Simulation summary

tetragonal SrMg₃Ga (space group P4/nmm) by DFT-PBEsol => magnetic moment per atom 0.00 Bohr magnetons per atom
hexagonal NaSrP (space group P6̄2m) by r2SCAN+rVV10 => Fröhlich polaron coupling constant αe of conduction-band electrons 1.05, large electron polaron binding energy 34.8 meV, hole Fröhlich coupling constant α 1.29, large-polaron binding energy Ep (holes) 42.6 meV, average LO phonon energy 33 meV, total (electronic + ionic) dielectric constant used for polaron modeling 15.3
Y3Ni4In13 (space group Pm-3n) by DFT (r2SCAN) => frequency of the lowest-lying optical mode 37 1/cm, highest Γ-point phonon frequency without LO–TO splitting 223 1/cm, in-phase vibration frequency of Y and its periodic replicas 119 1/cm
CuAu-ordered GaAlN₂ by WC => electron effective mass 0.25 mₑ
β-Sn, at 4.5 gigapascals by DFT (r2SCAN) => lowest q = 0 optical phonon frequency ν_opt (minus sign if imaginary) 51.15 1/cm
KAgCl3 (space group P21/c) by HSEsol => maximum local magnetic moment 0.22 Bohr magnetons, spontaneous magnetization 0.00 T
Li2PdSb (space group F-43m) by r2SCAN, for the best-conducting or the mean polarisation => ħω_p of the lowest plasmon (most conductive polarisation or polarisation average) 2.13 eV
tetragonal MgAs₂O₆ (space group P4₂/mnm) by DFT-PBE => volume per atom 9.8 Å^3/atom
Ruddlesden-Popper Sr₂TiO₄ (space group I4/mmm) by DFT-PBEsol => lowest q = 0 optical phonon frequency ν_opt (minus sign if imaginary) 114.1 1/cm, Tr(κL)/3 at 300 K 5.480 W/mK, κph(300 K) perpendicular to the c axis 5.917 W/mK, c-axis κ_lat at 300 K 4.606 W/mK, mean κ_lat of the monoisotopic crystal at T = 300 K 5.498 W/mK; vs measured: Sr2TiO4 (I4/mmm): thermal conductivity = 2.9 W/(m K) (film, 200 nm, along c, 295 K, time-domain thermoreflectance)
cubic FeNiAl₂ (space group Fm3̄m), NSP calculation by DFT (r2SCAN) => volumetric mass density 6.08 g/cm³, cohesive energy 4.54 eV/atom, DOS at the Fermi level 0.57 per eV per atom
tetragonal Pd₄PtAlI₂ (space group I4/mmm) by isotropic Eliashberg theory in PBEsol => isotropic Migdal–Eliashberg critical temperature 0.0 K
orthorhombic GdMg₂Rh₅B₂ (space group Cmmm) by DFT (r2SCAN) => theoretical bandgap energy 0.00 eV
tetragonal HfNbC₂ (space group P4/nmm), (2,2) superlattice by DFT-PBEsol => resistivity ρ at 300 K 34.7 micro-ohm cm
orthorhombic ScCo₂Zn₃ (space group Cmmm) by DFT (r2SCAN) => formation energy -0.14 eV/atom
cubic Ni₄Zn₃Si (space group Im3̄m) by DFT (r2SCAN) => formation energy -0.31 eV/atom
Sr2Hg2Te (space group R-3m) by r2SCAN+rVV10, from the Fermi surface => average plasma frequency ωp 2.98 eV
monoclinic Na₃CoF₆ (space group P2₁/c) by DFT (r2SCAN) => bipolar energy splitting 0.00 eV
monoclinic AlWO₄ (space group C2/m), temperature: 300 by Boltzmann equation in PET-MAD, on a structure that the potential relaxed and DFT didn't => proportion of lattice thermal conductivity due to interband phonon tunnelling at 300 K (Boltzmann transport, machine-learned interatomic potential) 1 %, fractional four-phonon scattering rate Γ4/Γ_tot of heat-carrying phonons at 300 K from the Boltzmann transport equation (BTE) using an ML interatomic potential 3 %, MLIP-BTE mean free path Λ50 at 50% thermal conductivity accumulation at 300 K 64.1 nm
orthorhombic PaAl₄ (space group Imma) by BEEF-vdW => formation energy -0.24 eV/atom
orthorhombic Cu₂O(SO₄) (space group Fddd) by DFT (r2SCAN) => energy change from FM to the most stable non-FM ordering -18 meV per magnetic atom
orthorhombic Ti₂HfCN₂ (space group Imm2) by DFT-PBEsol => formation energy -1.63 eV/atom
Be (space group P63/mmc), at 4.5 GPa by DFT-PBEsol => cell parameter a 2.228 Å, unit cell dimension c 3.530 Å, volumetric mass density 1.972 g/cm³, average nearest-neighbour interatomic distance 2.184 Å, minimum distance from Be to its nearest neighbors 2.184 Å, maximum distance from Be to its first-shell neighbors 2.228 Å; vs measured: Be (hcp, P63/mmc) at ambient pressure: a = 2.286, c = 3.584 Å; Be (α, P63/mmc) at ambient pressure: density = 1.85 g/cm³
trigonal SnO (space group P31c) by DFT-PBE => magnetic moment per atom 0.00 Bohr magnetons per atom
BaCoWO6 (space group P312) by r2SCAN+U => formation energy -2.09 eV/atom
−1% strained surface of HS–Si–CH₂–Si–NH₂ dimers by DFT-PBE => strain and steric energy 0.80 eV per dimer
trigonal MgGeN₂ (space group P3m1) by DFT-PBEsol (remark: doubtful: the gap is so narrow that the bands may be inverted) => electron effective mass 0.11 mₑ
tetragonal SrNi₂P₂ (space group I4/mmm) by DFT-PBEsol => formation energy -0.86 eV/atom
fcc La (space group Fm3̄m), -2% biaxial strain parallel to (001) by DFT-PBE => volume per atom 36.0 Å^3/atom; vs measured: unstrained La (Fm-3m): volume = 37.30 Å³/atom (diffraction)
Nb2TaCN2 (space group P3m1) by DFT-PBEsol => basal-plane ρλ 10.92 10⁻¹⁶ Ω m², c-axis resistivity scaling figure of merit (ρ0λ) 34.80 10⁻¹⁶ Ω m², Poisson's ratio (Hill) 0.237, longitudinal acoustic velocity (polycrystalline average) 7.626 km/s, vt (polycrystal) 4.476 km/s, ΘD (elastic) 667.6 K
hexagonal Ni₃PdIn₂ (space group P6̄m2) by DFT-PBEsol => formation energy -0.09 eV/atom
ReNCl4 (space group I4) by rev-vdW-DF2 => formation energy -0.58 eV/atom
tetragonal TlCu₂Te₂ (space group I4/mmm) by DFT (r2SCAN) => volume per atom 25.0 Å^3/atom